First-principles data

TiTaMoGa [No. 99] / r2SCAN meta-GGA / bulk modulus 178 GPa
YO2 [P-1] / r2SCAN meta-GGA / calculated least direct gap 1.15 eV
Mg(VO)2(PO4)2 [No. 14] / r2SCAN+U / electron density of states mass 7.5 m_e / effective density of conduction states at 300 K 5.1e+20 per cm³ / distance to the next conduction band of its spin 0.04 eV / hole mass 31 m_e / hole density of states mass 26 m_e / effective density of valence states at 300 K 3.3e+21 per cm³
Zr3SnB [No. 63] / r2SCAN meta-GGA / elastic constant (C44) 82.6 GPa / elastic constant (C55) 86.3 GPa / elastic constant (C66) 98.7 GPa
Mg16Cd7GeTe8Se16(11-1) surface [No. 6] / r2SCAN meta-GGA / surface energy 0.36 J/m²
RbYPuCl6 [No. 163] / r2SCAN+rVV10 / energy above hull 64 meV/atom / cohesive energy 4.33 eV/atom / density 3.50 g/cm³ / formation energy with spin-orbit coupling -2.432 eV/atom
Sr5As2OSe [No. 36] / r2SCAN+rVV10 shifted to the HSE06 gap / calculated onset above band gap 0.11 eV / onset of direct absorption at 10 per μm 2.61 eV / direct absorption at 589 nm 5.2 per μm / efficiency of an ideal solar cell 0.5 μm thick by direct absorption 26.1 %
Ir3PtCoNi [No. 6], (1,1) superlattice / HSE06 hybrid DFT / calculated band gap 0.00 eV
CsC7Te [No. 148] / r2SCAN+rVV10 / formation energy -0.20 eV per atom
AgInSeTe [No. 160] / DFT (PBEsol) / formation energy -0.22 eV per atom
CaMgInSn [No. 47] / r2SCAN meta-GGA / calculated band gap with spin-orbit coupling 0.00 eV
VNiGa [No. 194] / MACE-MPA-0 (machine-learned potential) / shear modulus (Hill average) 63.36 GPa / Young's modulus (Hill average) 166.4 GPa / elastic constant C11 262.0 GPa / elastic constant C12 115.0 GPa / elastic constant C13 86.03 GPa / elastic constant C33 243.2 GPa
CaO, (110) in-plane biaxial strain of -1% / DFT (PBEsol) / lowest optical phonon at the zone centre (negative if imaginary) 277.9 cm⁻¹
CuScGeSe3 [No. 63] / r2SCAN meta-GGA / formation energy -0.83 eV per atom
AlxRh1−xP (x = 0.867) [No. 216], random-alloy phase / r2SCAN meta-GGA / volume 20.2 Å³ per atom
CdI2-type SnSe2 / r2SCAN+rVV10 / bulk modulus 33 GPa
CaAg2InF8 [No. 10] / r2SCAN meta-GGA / plasma frequency 0.36 eV / rms Fermi velocity 0.60 ×10⁵ m/s / resistivity times mean free path 256 ×10⁻¹⁶ Ω m² / lowest plasma frequency 0.22 eV / highest plasma frequency 0.52 eV / resistivity times mean free path along best axis 135 ×10⁻¹⁶ Ω m²
Fr3NaCl4 [No. 38] / HSE06 hybrid DFT / calculated band gap 5.62 eV
InSb2S4Cl [No. 12] / r2SCAN meta-GGA / r2SCAN gap without the coupling 1.79 eV [lab value: band gap 1.8 eV (UV-vis diffuse reflectance)]
Sc2Mn3Ni [No. 12] / r2SCAN meta-GGA / elastic constant (C11) 136 GPa / elastic constant (C12) 42.0 GPa / elastic constant (C13) 41.4 GPa / elastic constant (C22) 123 GPa / elastic constant (C23) 40.3 GPa / elastic constant (C33) 181 GPa
Bi2Al4O9 [No. 55], Cl(O) defect, 2d position, fractional coordinates 0, 0.5, 0.5, optimal growth conditions for forming this defect / r2SCAN with HSE06 band edges (remark: further charges may be stable) / formation energy with Fermi level in mid gap 1.74 eV
Y4Pd3Ge [No. 25] / r2SCAN meta-GGA / absorption of a small sphere in water (400 to 700 nm) 22 μm²/μm³ / absorption of a small sphere in water (700 to 1350 nm) 6.2 μm²/μm³
ScPt5Al2 [I4/mmm] / r2SCAN meta-GGA (remark: metallic, and in good metals electrons carry most of the heat) / bulk over shear modulus 2.37 / longitudinal sound speed 4.71 km/s / transverse sound speed 2.45 km/s / mean sound speed 2.74 km/s / Debye temperature 331 K / minimum lattice thermal conductivity 0.88 W/(m K)
V2Te2O9 [No. 14] / r2SCAN meta-GGA / elastic constant (C44) 51.4 GPa / elastic constant (C55) 22.3 GPa / elastic constant (C66) 32.5 GPa / elastic constant (C15) 16.6 GPa / elastic constant (C25) -3.7 GPa / elastic constant (C35) -5.2 GPa